{"compound": "VPd5Cu2", "space_group": "P4/mmm", "method": "r²SCAN", "theoretical density [g/cc]": 10.63, "energy above the lowest-energy combination of other phases [meV per atom]": -7, "cohesive energy [eV atom⁻¹]": 4.33, "electronic DOS g(E_F) [per eV per atom]": 0.52}
{"compound": "K2AgCaBr5", "space_group": "Cmc2_1", "method": "r2SCAN+rVV10", "rms vibrational amplitude of Ca in the a direction at 298 K [Å]": 0.128, "rms displacement of Ca along the b axis at 298 K [Å]": 0.143, "u_rms of Ca along c at 298 K [Å]": 0.150, "rms vibrational amplitude of Br in the a direction at 298 K [Å]": 0.158, "rms displacement of Br along the b axis at 298 K [Å]": 0.153, "u_rms of Br along c at 298 K [Å]": 0.171}
{"compound": "BaAg2S2", "space_group": "I4/mmm", "method": "r2SCAN shifted to the HSE06 gap", "ordinary-ray index of refraction at a wavelength of 589 nm": 2.83, "index of refraction for c-polarized light (589 nm)": 3.26}
{"compound": "In5P3S3", "space_group": "Pmm2", "method": "r2SCAN+rVV10", "single-crystal elastic constant C11 [GPa]": 94.4, "single-crystal elastic constant C12 [GPa]": 14.5, "single-crystal elastic constant C13 [GPa]": 31.4, "single-crystal elastic constant C22 [GPa]": 85.5, "single-crystal elastic constant C23 [GPa]": 30.6, "single-crystal elastic constant C33 [GPa]": 55.7}
{"compound": "Al2PAs", "space_group": "I-42d", "system": "(110) surface, 5.9 Å film", "method": "MACE-MPA-0 (machine-learned potential)", "E_surf [J m-2]": 0.74}
{"compound": "Co2RhNi2Al5", "space_group": "Amm2", "method": "MACE-MPA-0 (machine-learned potential)", "formation energy per atom [eV atom⁻¹]": -0.71}
{"compound": "Sn5As4S", "space_group": "I4/mmm", "method": "r²SCAN", "Sn 5s PDOS at E_F (states/eV/Sn atom)": 0.17, "Sn 5p PDOS at E_F (states/eV/Sn atom)": 0.22, "As 4s PDOS at E_F (states/eV/As atom)": 0.029, "As 4p PDOS at E_F (states/eV/As atom)": 0.38, "S 3p PDOS at E_F (states/eV/S atom)": 0.18}
{"compound": "UMnAsN", "space_group": "P4/nmm", "method": "r²SCAN", "D(E_F) [per eV per atom]": 0.46}
{"compound": "Y4Si2O7S3", "space_group": "I4_1/amd", "system": "Mg(Y) defect, 16h site at (0, 0.01, 0.34)", "method": "DD-RSH-CAM", "remark": "further charges may be stable", "transition level ε(0/-1) measured from the VBM [eV]": 0.89, "transition level ε(0/-1) measured down from the CBM [eV]": 3.31}
{"compound": "CdAl4Sb4Se", "space_group": "R3m", "method": "HSE06", "V/N [Å3/atom]": 29.3}
{"compound": "TiMnOsAl", "space_group": "F-43m", "system": "(311) face", "method": "r2SCAN+rVV10", "E_surf [J m-2]": 2.68}
{"compound": "TaNbMo6", "space_group": "P4/mmm", "method": "r²SCAN", "computed E_g (with SOC) [eV]": 0.00}
{"compound": "CoSi3P3", "space_group": "P21", "system": "at 300 K", "method": "r²SCAN", "50% thermal conductivity accumulation frequency [cm-1]": 96, "90% thermal conductivity accumulation frequency [cm-1]": 171}
{"compound": "Hf0.47Zr0.4Ti0.13O2 glass", "method": "r2SCAN+rVV10", "remark": "a learned potential made the glass", "average Born dynamical charge of hafnium [e]": 5.18, "average Born dynamical charge of oxygen [e]": -2.58, "average Born dynamical charge of titanium [e]": 4.89, "average Born dynamical charge of zirconium [e]": 5.20}
{"compound": "Cu2CdSiSe2Te2", "space_group": "Fmm2", "system": "Ag(Cu) defect, dopant: Ag, 25%", "method": "HSE06", "cell length a [Å]": 8.439, "b-axis length [Å]": 8.581, "unit cell dimension c [Å]": 11.59, "mean dopant–neighbour distance over the 4 closest atoms [Å]": 2.688, "change in average atomic volume [%]": 3.058}
{"compound": "K3(SeO4)F", "space_group": "I4/mcm", "method": "r²SCAN", "single-crystal elastic constant C11 [GPa]": 50.4, "single-crystal elastic constant C12 [GPa]": 17.2, "single-crystal elastic constant C13 [GPa]": 24.8, "single-crystal elastic constant C33 [GPa]": 58.3, "single-crystal elastic constant C44 [GPa]": 25.1, "single-crystal elastic constant C66 [GPa]": 17.9}
{"compound": "U3Pd20Si6", "space_group": "Fm-3m", "method": "r²SCAN", "number of electrons in occupied 3p states per Si atom": 2.8, "centre of gravity of the occupied Si 3p states with respect to the Fermi energy [eV]": -4.44}
{"compound": "SrCu4P2", "space_group": "P4_2/mnm", "method": "r²SCAN", "first-neighbor distance r(Cu–P) [Å]": 2.42, "first-neighbor distance r(Sr–P) [Å]": 2.93}
{"compound": "SrLaGaO4 (strontium lanthanum gallate)", "space_group": "I4mm", "system": "Fe(Ga) defect", "method": "r2SCAN with HSE06 band edges", "remark": "further charges may be stable", "emission FWHM at 300 K for electron capture in charge state +1 [eV]": 0.74}
{"compound": "C6H7BrO4", "space_group": "P2_1", "method": "r2SCAN+rVV10 shifted to the HSE06 gap", "photon energy hν at the 1 per micron onset of direct absorption [eV]": 5.50, "computed absorption onset relative to the band gap [eV]": 0.12, "photon energy hν at the 10 per micron onset of direct absorption [eV]": 5.53, "589 nm absorption coefficient due to k-conserving transitions [per μm]": 0.00, "ideal solar cell efficiency η (thickness L = 0.5 μm, direct absorption) [%]": 0.0}
{"compound": "Ti4Co7Ni", "space_group": "P2/m", "system": "P = 10 GPa", "method": "PBEsol", "remark": "without LO-TO splitting", "highest phonon wavenumber at q = 0 (without LO–TO splitting) [cm-1]": 432}
{"compound": "Na3AlSb2", "space_group": "Ibam", "method": "r2SCAN+rVV10", "energy above the convex hull [meV per atom]": 0.0, "cohesive energy [eV atom⁻¹]": 2.61, "theoretical density [g/cc]": 3.41, "spin-orbit-corrected formation energy per atom [eV atom⁻¹]": -0.491}
{"compound": "BiSnO2F", "space_group": "P2_1/m", "method": "r²SCAN", "number of electrons in occupied 5p states per Sn atom": 1.3, "occupied Sn 5p band center relative to the valence band maximum [eV]": -2.84, "number of electrons in occupied 2p states per O atom": 5.0, "occupied O 2p band center relative to the valence band maximum [eV]": -3.86, "number of electrons in occupied 2p states per F atom": 5.6, "occupied F 2p band center relative to the valence band maximum [eV]": -4.56}
{"compound": "CdZn2Se3", "space_group": "Cc", "method": "r2SCAN with spin–orbit coupling", "intrinsic Seebeck coefficient at 900 K with DOS scattering [μV K⁻¹]": -795}
{"compound": "Co2Fe3Cr(PO4)6", "space_group": "R3", "method": "r2SCAN+U shifted to the HSE06 gap", "ordinary-ray index of refraction at a wavelength of 589 nm": 1.26, "index of refraction for c-polarized light (589 nm)": 1.51}
{"compound": "YbAuBi", "space_group": "P6_3mc", "method": "HSE06", "computed E_g (with SOC) [eV]": 0.00}
{"compound": "Ca6Ge2O", "space_group": "P2_1/c", "method": "r²SCAN", "single-crystal elastic constant C46 [GPa]": 0.5}
{"compound": "Ba3MgTa2O9", "space_group": "P-3m1", "method": "r2SCAN+rVV10", "V/N [Å3/atom]": 13.6, "lab value": "volume 13.65 Å³/atom (diffraction)"}
{"compound": "Lu2ZrO5", "space_group": "Cmcm", "method": "r²SCAN", "maximum over directions of the r2SCAN lattice thermal conductivity (LTC) at 300 K [W/mK]": 13.90}
{"compound": "In0.1875Al0.5625Ga0.25P–AlP0.4375As0.5625 heterointerface on a (001) AlAs0.4375P0.5625 substrate", "method": "HSE06 with spin–orbit coupling", "VBO (In0.1875Al0.5625Ga0.25P − AlP0.4375As0.5625) [eV]": -0.071, "computed band gap of In0.1875Al0.5625Ga0.25P [eV]": 2.163, "computed band gap of AlP0.4375As0.5625 [eV]": 2.003}
{"compound": "Pt8Li", "space_group": "I4/mmm", "method": "r²SCAN", "bulk modulus B [GPa]": 242}
{"compound": "B2 ScPt", "space_group": "Pm-3m", "system": "(111) surface, ending in half a plane of Pt over Sc", "method": "r²SCAN", "workfunction [eV]": 3.54}